First-principles data

cubic Rb$_2$GaAlF$_6$ (space group Fm$\bar{3}$m) by DFT-r2SCAN => ΔE$_f$ -3.11 eV/atom
tetragonal KNi$_4$Se$_3$ (space group P4/mmm), double counting: fixed, kelvin: 600 by PBEsol+DMFT at 600 K with a fixed double counting, paramagnetic => gap in the paramagnetic DMFT spectral function 0.0 eV, m*/m$_{band}$ (DMFT) 1.7, DMFT Sommerfeld coefficient per mole of formula units 24.7 mJ/(mol K²), largest long-lived local moment of the paramagnet along a single axis from dynamical mean-field theory 0.2 μB, largest instantaneous local magnetic moment along one axis from DMFT 1.02 μB
hexagonal NiCu$_3$ (space group P$\bar{6}$m2) by RPBE => electronic density of states near the Fermi level (within about 0.2 eV) 0.555 states/eV per atom, Fermi-surface average of v$_F$ 5.150 10⁵ m/s
trigonal MgPd$_2$Sn$_2$ (space group P$\bar{3}$m1) by DFT-r2SCAN => E$_{compound}$ − E$_{competing}$ phases 10 meV/atom, density of states at the Fermi energy 0.18 per eV per atom
orthorhombic manganese(II) aluminate (space group Imma) by r²SCAN+U+rVV10 => ΔE$_f$ -2.90 eV/atom [experiment: MnAl2O4 (spinel, Fd-3m): formation enthalpy -501.4 kcal/mol (298 K)]
trigonal SrCa$_2$I$_6$ (space group P$\bar{3}$1m), temperature: 300 by r²SCAN+rVV10 => lattice thermal conductivity along the most conductive direction at room temperature (BTE, r2SCAN) 0.66 W/(m K), lattice contribution to the thermal conductivity along the least conducting axis at room temperature, calculated by solving the BTE with the r²SCAN functional 0.66 W/(m K), anisotropy factor κ$_{lat}$(max)/κ$_{lat}$(min) at room temperature from the BTE with the r2SCAN meta-GGA 1.00, direction-averaged phonon thermal conductivity of the isotopically pure crystal at room temperature from the Boltzmann transport equation with r2SCAN 0.66 W/(m K), average phonon broadening relative to mode frequency at room temperature from the BTE with the r2SCAN functional 3.8 %, wave-like tunneling fraction of the lattice thermal conductivity at room temperature from the Boltzmann transport equation with r2SCAN 19 %
orthorhombic titanium nitride bromide (space group Pca2$_1$) by r²SCAN+rVV10 => theoretical smallest direct band-gap energy E$_g$,dir 2.08 eV
Li3As (space group Fm-3m) by DFT-HSE06 => theoretical bandgap energy 1.78 eV
NaPH2 (space group Fddd) by DFT-r2SCAN => theoretical density 1.14 g/cm^3, E$_{coh}$ 2.53 eV/atom
hexagonal lithium hydride (space group P6$_3$/mmc), temperature: 600, doping: 20 by scattering in proportion to the density of states in r²SCAN with spin-orbit coupling => thermopower at 600 K for electron doping of 10²⁰ cm⁻³ in the DOS scattering model -185 μV/K, Seebeck coefficient α at 600 K for 10²⁰ cm⁻³ hole doping with relaxation time τ ∝ 1/DOS 310 μV/K
trigonal KBe$_2$F$_5$ (space group P321) by DFT-PBE => theoretical density 2.17 g/cm^3, E$_{compound}$ − E$_{competing}$ phases 0 meV/atom, E$_{coh}$ 4.95 eV/atom
monoclinic Ga$_2$SnO$_4$Cl$_2$ (space group C2/m) by r²SCAN+rVV10 => mean atomic volume 15.7 Å^3/atom
tetragonal AlBAs$_2$ (space group P$\bar{4}$m2) by DFT-PBEsol => elastic constant C$_{33}$ 188.4 GPa, elastic constant C$_{44}$ 72.56 GPa, Poisson's ratio (Hill) 0.235, empirical-model Hv 9.286 GPa, polycrystalline longitudinal sound velocity 6.416 km/s, transverse acoustic velocity v$_T$ in polycrystalline form 3.774 km/s
monoclinic Cr$_2$TiSe$_4$ (space group C2/m) by DFT-r2SCAN => theoretical density 5.46 g/cm^3, E$_{compound}$ − E$_{competing}$ phases -3 meV/atom, E$_{coh}$ 4.12 eV/atom, density of states at the Fermi energy 0.11 per eV per atom
tetragonal CaNi$_2$P$_2$ (space group I4/mmm) by DFT-r2SCAN => electronic density of states near the Fermi level (within about 0.2 eV) 0.420 states/eV per atom, direction-averaged ω$_p$ 4.677 eV, intraband plasma frequency ω$_p$ (E ∥ ab) 4.352 eV, free-carrier plasma energy in the c direction 5.268 eV, ρ × λ (directional average) 12.37 10⁻¹⁶ Ω m², ρλ perpendicular to the c-axis 13.80 10⁻¹⁶ Ω m²
Sc2NbMoC4 (space group R-3m) by DFT-r2SCAN => theoretical density 5.94 g/cm^3, E$_{compound}$ − E$_{competing}$ phases 12 meV/atom, E$_{coh}$ 6.91 eV/atom, density of states at the Fermi energy 0.31 per eV per atom
SrPbMgS4 (space group I-4) by r²SCAN, averaged at 300 K => average effective mass of holes 1.34 mₑ
Li3Pd4Pb (space group I4/mmm) by DFT-r2SCAN => theoretical density 8.94 g/cm^3, E$_{compound}$ − E$_{competing}$ phases -14 meV/atom, E$_{coh}$ 3.43 eV/atom, density of states at the Fermi energy 0.20 per eV per atom
Ca3YbN (space group R3m) by DFT-r2SCAN => net magnetization 0.00 Bohr magnetons per atom
otavite (cadmium(II) carbonate) (space group R$\bar{3}$c) by PET-OMAD-S (machine-learned potential) => mean atomic volume 11.4 Å^3/atom [experiment: volume 11.39 Å³/atom (diffraction)]
B2 RuGa (space group Pm-3m), -1% biaxial strain in the (110) plane by PET-MAD-S 1.6 (machine-learned potential) => lowest q = 0 optical phonon frequency ν$_{opt}$ (minus sign if imaginary) 205.6 1/cm
cubic boron monoarsenide by DFT (LDA) (remark: without LO-TO splitting) => ω$_{max}$(Γ) 702 1/cm [experiment: highest zone-centre phonon 698 cm⁻¹ (zinc blende, single crystal, 294 K, Raman spectroscopy)]
K2CuTaSe4 (space group Fddd) by DFT-HSE06 => mean atomic volume 30.3 Å^3/atom [experiment: volume 28.92 Å³/atom (293 K, diffraction)]
hexagonal Ba$_3$PdGa$_5$ (space group P$\bar{6}$2m), wavelength: 633, thickness: 10 by DFT-PBEsol => plasma energy (minimum over polarisation directions) 1.69 eV, reflectivity at 633 nm 58 %, plasmonic quality factor −ε$_1$/ε$_2$ at 633 nm 0.67, CIELAB lightness 73, colour coordinate a* 10, CIELAB b* 8